Computed values

- In4Sn3O12 (P1), (310) surface, ending in InO3 over In3Sn2O6, from the bulk band edges: HSE06 surface ionization potential (IP) 7.69 eV
- Cu3GaGe (Pmmn): r2SCAN average Bader volume of Cu 12.3 Å^3, average Bader volume of Ga 13.8 Å^3, average Bader volume of Ge 18.0 Å^3
- Na2TeF6 (P-31m): rSCAN calculated VBM–CBM gap 4.53 eV
- Ti2AgN (Pmmn): r2SCAN Bader partial charge averaged over Ti sites 1.37 e, Bader partial charge averaged over Ag sites -0.78 e, Bader partial charge averaged over N sites -1.95 e
- NbOI2 (C2), holes in the valence band: HSE06 + spin-orbit coupling maximum S²σ/τ at 300 K 11 ×10¹⁰ W/(m K² s), maximum S²σ/τ at 600 K 22 ×10¹⁰ W/(m K² s), maximum S²σ/τ at 900 K 27 ×10¹⁰ W/(m K² s)
- LaY2Ir7Cu2 (R-3m): r2SCAN Ir 5d electron count per atom (filled states) 8.0, DOS-weighted average of E − E_F over occupied Ir 5d states -3.00 eV, Cu 3d electron count per atom (filled states) 9.6, DOS-weighted average of E − E_F over occupied Cu 3d states -3.09 eV
- RbKCo2Cl8 (P-1): r2SCAN+U+rVV10 total magnetic moment per atom 0.00 μ_B/atom
- La3Co2Sn7 (Cmmm): r2SCAN lightness (L*) 78, a* value -1, colour coordinate b* 2, C*_ab 2
- baddeleyite-type HfO2 (001)–K (110) interface: r2SCAN+rVV10 film–substrate separation 2.02 Å
- Y2ZnIn (Fm-3m): WC density of states within about 0.2 eV of the Fermi energy 0.753 states/eV per atom, average electron speed at the Fermi level 3.137 10⁵ m/s
- MnHgCl2 (C2/m): PBEsol+SOC max. atomic spin moment m_s 4.356 μ_B, highest atom-resolved orbital moment m_L in absolute value 0.004 μ_B
- AgAu2Zn2 (P4/mbm): r2SCAN spectral width of the hyperbolic regime 0.00 eV, mean imaginary part of the interband dielectric function from 800 to 2500 nm 33
- Pd7Cd (Fm-3m), +2.4% uniaxial strain along [110]: HSE06 average volume per atom 15.4 Å³ per atom
- Ba4Cr2WMoO12 (R-3m): HSE06 calculated VBM–CBM gap 0.82 eV
- Lu5Sn3 (P63/mcm): r2SCAN Lu–Sn nearest-neighbor distance 3.00 Å
- rock-salt AgBr (Fm-3m): r2SCAN+rVV10 average volume per atom 23.6 Å³ per atom; vs measured: volume = 24.04 Å³/atom (diffraction)
- zinc-blende SnC: RPA@r2SCAN mixing energy relative to Sn and C in the Fd-3m structure 622.1 meV atom⁻¹
- La5CuTi2O7S5 (Pnma), (101) surface, ending in Cu over O, from the bulk band edges: HSE06 surface ionization potential (IP) 5.06 eV
- KPbInBr6 (P-31c): r2SCAN+rVV10 effective mass of electrons in the (001) plane 2.8 mₑ, m_e* along c 2.7 mₑ
- RbPBr6 (C2/m), -1.5% biaxial strain in the (001) plane: PBEsol calculated VBM–CBM gap 0.22 eV
- Hf3Cu2Ga4 (C2/m): r2SCAN Hf 5d electron count per atom (filled states) 3.2, DOS-weighted average of E − E_F over occupied Hf 5d states -2.40 eV, Cu 3d electron count per atom (filled states) 9.6, DOS-weighted average of E − E_F over occupied Cu 3d states -3.57 eV, Ga 4s electron count per atom (filled states) 1.0, DOS-weighted average of E − E_F over occupied Ga 4s states -7.31 eV
- La4AgGeN (Cmcm): r2SCAN spectral reflectance R(λ) at 450 nm 43 %, spectral reflectance R(λ) at 550 nm 44 %, spectral reflectance R(λ) at 633 nm 49 %, spectral reflectance R(λ) at 650 nm 50 %
- La2Ir4SbAs3 (P-4m2): r2SCAN Sb 5s electron count per atom (filled states) 1.5, DOS-weighted average of E − E_F over occupied Sb 5s states -10.45 eV, Sb 5p electron count per atom (filled states) 3.1, DOS-weighted average of E − E_F over occupied Sb 5p states -4.60 eV, As 4s electron count per atom (filled states) 1.6, DOS-weighted average of E − E_F over occupied As 4s states -12.19 eV
- Ag3NbS4 (P-43m), S vacancy: DD-RSH-CAM transition level ε(+/0) measured from the VBM 0.19 eV, transition level ε(+/0) measured down from the CBM 3.20 eV, transition level ε(0/−) measured from the VBM 3.02 eV, transition level ε(0/−) measured down from the CBM 0.37 eV
- NiIr2 (Cmcm): r2SCAN bulk resistivity times mean free path along the axis where the product is largest 11.0 ×10⁻¹⁶ Ω m²
- BeHCl (Cmc21): r2SCAN+rVV10 electron mass parallel to the a-axis 0.51 mₑ, m_e* along c 0.80 mₑ, electron effective mass along the b axis 8.5 mₑ
- Li4HfS4 (C2/m): r2SCAN + spin-orbit coupling valence-band spin splitting 0.00 meV, valence-band spin-splitting constant 0.00 eV Å, spin splitting of the conduction band 0.00 meV, conduction-band spin-splitting coefficient α 0.00 eV Å
- Cs2HgZn2H6 (P-1): r2SCAN calculated VBM–CBM gap 2.94 eV
- TaPt5 (C2/m), +3% biaxial strain in the (001) plane: HSE06 density of states within about 0.2 eV of the Fermi energy 0.454 states/eV per atom, strain energy per atom 27.69 meV atom⁻¹, mean in-plane stress σ_∥ (positive = tensile) 9.129 GPa
- Sc4ZrIr5 (P4/mmm): r2SCAN plasma frequency 4.96 eV, v_F,rms 6.69 ×10⁵ m/s, ρ_0λ product 14.8 ×10⁻¹⁶ Ω m², lowest Drude plasma frequency 3.54 eV, ħω_p (max) 6.99 eV, electrical resistivity times electron mean free path (ρ·λ) for transport along the best axis 7.91 ×10⁻¹⁶ Ω m²
- VFeGa, slab model of the (110) surface, about 10 Å thick: PBEsol+DMFT max. long-lived d moment (PM state) 0.541 μ_B, largest instantaneous d-shell magnetic moment 1.938 μ_B, quasiparticle mass enhancement factor m*/m_b 1.561
- (001) BaPd4Al2Si2 surface (P4/mmm): r2SCAN surface formation energy 1.02 J/m2